{"formula": "PbS2O3", "sg": "Pbca", "xc": "r2SCAN+rVV10", "B/G": 2.12, "v_l [km/s]": 3.59, "shear sound velocity [km/s]": 1.93, "average elastic wave velocity v_m [km/s]": 2.16, "Θ_D [K]": 253, "lower limit of lattice thermal conductivity [W/(m K)]": 0.64}
{"formula": "SrSiO3", "sg": "Pm-3m", "xc": "r2SCAN", "E above hull [meV atom⁻¹]": 278, "cohesive energy per atom [eV per atom]": 5.99, "volumetric mass density [g/cc]": 5.55, "expt.": "SrSiO3 (hexagonal SrSiO3): density = 3.65 g/cm³ (single crystal)"}
{"formula": "rubidium polyphosphate", "sg": "P2_1/c", "xc": "HSE06", "computed smallest direct gap [eV]": 6.998}
{"formula": "CuCd(SeO3)2", "sg": "P2_1/c", "xc": "optB88-vdW", "heat of formation [eV per atom]": -0.96}
{"formula": "AlO(NO3)", "sg": "P61", "case": "(11-20) surface", "xc": "r2SCAN", "surface energy [J m⁻²]": 0.33}
{"formula": "CaSn2S5", "sg": "P-1", "case": "(110) slab, 7.7 Å film", "xc": "vdW-DF", "surface ionization energy [eV]": 6.25}
{"formula": "B2 iron monosilicide", "case": "+3% biaxial strain in the (001) plane", "xc": "HSE06", "V/N [Å³ per atom]": 10.4}
{"formula": "Ra4NpN5", "sg": "I4", "xc": "r2SCAN shifted to the HSE06 gap", "ordinary refractive index at 589 nm": 2.96, "refractive index n in the crystallographic c direction at λ = 589 nm": 2.68}
{"formula": "a-Si0.821C0.074N0.105:H (5 at.% H, density 2.348 g/cm³)", "xc": "r2SCAN with HSE06's shift", "remark": "a learned potential made the glass; this method failed a lab check: refractive index", "refractive index at a wavelength of 633 nm": 3.766}
{"formula": "strontium yttrate", "sg": "Cmcm", "case": "O vacancy, site 4c at 0 0.45 0.25", "xc": "r2SCAN with HSE06 band edges", "remark": "further charges may be stable", "zero-phonon transition energy for hole capture by the q = +1 defect [eV]": 2.93, "structural relaxation energy after a defect of charge +1 captures a hole [eV]": 0.80, "mean phonon energy of the q → q + 1 hole-capture transition with q = +1 [meV]": 47, "S (Huang–Rhys, lower bound) for h⁺ capture at q = +1": 17.0, "ΔE_b (classical, nonradiative hole capture, q = +1) [eV]": 1.43, "PL peak position for radiative hole capture by the +1 charge state [eV]": 2.14}
{"formula": "L12 ScIr3", "xc": "r2SCAN+rVV10", "mean density of states in a window of roughly ±0.2 eV centred on E_F [states/eV per atom]": 0.988, "average v_F [10⁵ m/s]": 4.094}
{"formula": "SrFeF6", "sg": "P-1", "xc": "r2SCAN+U", "B/G": 2.03, "v_l [km/s]": 3.42, "shear sound velocity [km/s]": 1.86, "average elastic wave velocity v_m [km/s]": 2.08, "Θ_D [K]": 266, "lower limit of lattice thermal conductivity [W/(m K)]": 0.73}
{"formula": "Ba3Y2ReO9", "sg": "P-3m1", "xc": "r2SCAN", "average QTAIM atomic volume of Ba [Å³]": 23.6, "average QTAIM atomic volume of Y [Å³]": 11.8, "average QTAIM atomic volume of Re [Å³]": 9.2, "average QTAIM atomic volume of O [Å³]": 14.2}
{"formula": "MgCdSe2", "sg": "Amm2", "case": "-0.5% biaxial strain in the (100) plane", "xc": "PBEsol", "photon energy at which the absorption coefficient reaches 10 μm⁻¹ [eV]": 2.803, "power reflection coefficient at 589 nm [%]": 21.84, "RI at 589 nm": 2.737, "k at 589 nm": 0.207, "RI at 193 nm": 2.355, "k at 193 nm": 1.986}
{"formula": "Y6IrTe2", "sg": "P-62m", "xc": "r2SCAN+rVV10", "density of states at the Fermi level [per eV per atom]": 0.81}
{"formula": "Ga5N4Sb", "sg": "R3m", "xc": "r2SCAN+rVV10", "mean density of states in a window of roughly ±0.2 eV centred on E_F [states/eV per atom]": 0.103}
{"formula": "BaEu6H2Si3B6O26", "sg": "P6mm", "xc": "HSE06", "electronic dielectric constant": 3.30, "refraction index": 1.82, "birefringence δ": 0.046, "below-bandgap Fresnel reflectance": 0.084, "electronic polarizability α_e [Å³ per formula unit]": 49.6}
{"formula": "Sc2SiS", "sg": "R-3m", "xc": "r2SCAN", "shear modulus μ [GPa]": 48, "E [GPa]": 122}
{"formula": "CsRbMgF4", "sg": "I4mm", "xc": "r2SCAN", "incompressibility [GPa]": 39}
{"formula": "Cs2HfI4Br2", "sg": "C2/m", "xc": "r2SCAN+rVV10", "E above hull [meV atom⁻¹]": 27, "cohesive energy per atom [eV per atom]": 3.48, "volumetric mass density [g/cc]": 5.10, "heat of formation with spin-orbit effects included [eV per atom]": -1.576}
{"formula": "Bi2MnInO6", "sg": "P1", "xc": "r2SCAN+U", "B/G": 1.99, "v_l [km/s]": 4.26, "shear sound velocity [km/s]": 2.34, "average elastic wave velocity v_m [km/s]": 2.60, "Θ_D [K]": 324, "lower limit of lattice thermal conductivity [W/(m K)]": 0.87}
{"formula": "RbNa2AgS2", "sg": "Pnnm", "xc": "r2SCAN", "maximum zone-centre vibrational frequency of the computational cell [cm^-1]": 350.1}
{"formula": "SrPt2Zn3", "sg": "P6/mmm", "xc": "PBEsol", "heat of formation [eV per atom]": -0.58}
{"formula": "CaBiSbO6", "sg": "P-31c", "xc": "r2SCAN", "square root of the per-axis mean-square displacement (MSD) of Ca at 298 K [Å]": 0.085, "square root of the per-axis mean-square displacement (MSD) of Bi at 298 K [Å]": 0.070, "square root of the per-axis mean-square displacement (MSD) of Sb at 298 K [Å]": 0.068, "square root of the per-axis mean-square displacement (MSD) of O at 298 K [Å]": 0.088}
{"formula": "Rb2TeS2", "sg": "Cmc21", "case": "+3% biaxial strain in the (001) plane, other dimensions held", "xc": "r2SCAN", "static dielectric constant ε_0": 8.9}
{"formula": "Ba3Ta5O15", "sg": "P4/mbm", "case": "(110) slab", "xc": "r2SCAN", "work function Φ [eV]": 1.79}
{"formula": "Ca2HfMoO6", "sg": "Fm-3m", "xc": "PBEsol", "V/N [Å³ per atom]": 12.7}
{"formula": "Y3AgZn8", "sg": "R3m", "xc": "r2SCAN", "interband part of Im ε(ω) at a photon energy of 3 eV": 12, "interband part of Im ε(ω) at a photon energy of 5 eV": 7.4}
{"formula": "Zr2Ta2WC5", "sg": "Cm", "case": "neutral Zr vacancy (site 2 of 2), 30-atom cell, from the pure elements", "xc": "PBEsol", "formation energy [eV]": 6.48}
{"formula": "C15 ZrCr2", "sg": "Fd-3m", "xc": "MACE-MPA-0 (machine-learned potential)", "V/N [Å³ per atom]": 15.4, "expt.": "volume = 15.65 Å³/atom (diffraction)"}
{"formula": "LaBiScO2", "sg": "Cmcm", "xc": "r2SCAN", "La 5d PDOS at E_F (states/eV/La atom)": 0.077, "La 4f PDOS at E_F (states/eV/La atom)": 0.029, "Bi 6s PDOS at E_F (states/eV/Bi atom)": 0.013, "Bi 6p PDOS at E_F (states/eV/Bi atom)": 0.45, "Sc 3d PDOS at E_F (states/eV/Sc atom)": 0.049, "O 2p PDOS at E_F (states/eV/O atom)": 0.010}
{"formula": "C5FeO5", "sg": "C2/c", "xc": "r2SCAN+rVV10", "remark": "doubtful", "m_h* (harmonic average over directions) [m_0]": 5.971}